Calculated properties

| crystal | symmetry | case | functional | remark | formation energy [eV per atom] | experiment |
|---|---|---|---|---|---|---|
| YZrBi | I4/mmm | - | r2SCAN+rVV10 | - | -0.71 | - |
| ordered CdS0.2Te0.8 | R3m, #160 | - | rVV10 | - | -0.42 | - |
| AlLa3O6 | Cmc21, #36 | - | r²SCAN | - | -3.63 | - |
| MgRh2Se4 | Fd-3m, #227 | - | r²SCAN | - | -0.75 | - |
| monoclinic GeP | - | - | HSEsol | - | -0.02 | formation enthalpy = -21 kJ/mol (298.15 K) |
| F6GaRh | P-31m, #162 | - | r²SCAN | - | -2.15 | - |
| CsNiS3Sc | P21/m, #11 | - | r2SCAN+rVV10 | - | -1.48 | - |
| IrV7 | Im-3m, #229 | - | PBEsol | - | -0.27 | - |
| AuRbSe2 | Cmcm, #63 | - | r2SCAN+rVV10 | - | -0.61 | - |
| AmFr2I6In | Fm-3m, #225 | - | r2SCAN+rVV10 | - | -1.34 | - |
| MgInBi | F-43m | - | r2SCAN+rVV10 | - | -0.09 | - |
| ZrTiCo | P4/nmm | - | r²SCAN | - | -0.20 | - |
| CeLa3Rb4S8 | R-3m, #166 | - | r2SCAN+rVV10 | - | -2.17 | - |
| CrSi2 | I4/mmm, #139 | - | optB88-vdW | - | -0.20 | CrSi2 (P6222): formation enthalpy = -23.1 kcal/mol (298 K) |
| ordered Zr0.75Ti0.25Se2 | R-3m, #166 | - | r²SCAN | doubtful: it includes the strain energy of another functional's geometry | -1.49 | - |
| BaIn2 | Fd-3m, #227 | - | PBEsol | - | -0.50 | - |
| PdNiGe | P4/nmm | - | r2SCAN+rVV10 | - | -0.46 | - |
| inverse weberite MnFeF5·2H2O | - | - | r2SCAN+U | - | -2.01 | - |
| Al3Hf3IrSi2 | P-62m, #189 | - | r²SCAN | - | -0.76 | - |
| CGa3N3Si | Pm, #6 | - | r²SCAN | - | -0.59 | - |
| NiPdRh4Zr2 | Cmmm, #65 | - | MACE-MPA-0 (machine-learned potential) | - | -0.67 | - |
| BaLi2Se2 | I4/mmm, #139 | - | WC | - | -1.56 | - |
| CsMg2Sn2As3 | Pmmm | - | PBEsol | - | -0.31 | - |
| TaCoSi | P-42m | - | r²SCAN | - | -0.26 | - |
| AuHf2 | I4/mmm, #139 | - | B3LYP | - | -0.47 | - |
| NaAuS2 | Pmmm | - | LDA | - | -0.49 | - |
| L12 FePd3 | - | - | vdW-DF-cx | - | -0.09 | formation enthalpy = -63.99 kJ/mol (high-temperature direct synthesis calorimetry) |
| Ag4Au3Sr2 | Fmmm, #69 | - | LDA | doubtful: it includes the strain energy of another functional's geometry | -0.32 | - |
| InMg2Pd2Sc5 | P4/mbm, #127 | - | r²SCAN | - | -0.47 | - |
| CaMo0.75Mn0.25O3 | Pnma, #62 | disordered solid solution | r2SCAN+U | - | -2.63 | - |
| As3Ca2CuPt4 | P-4m2, #115 | - | r²SCAN | - | -0.75 | - |
| NaCrPuO6 | C2/c | - | r2SCAN+U | - | -2.30 | - |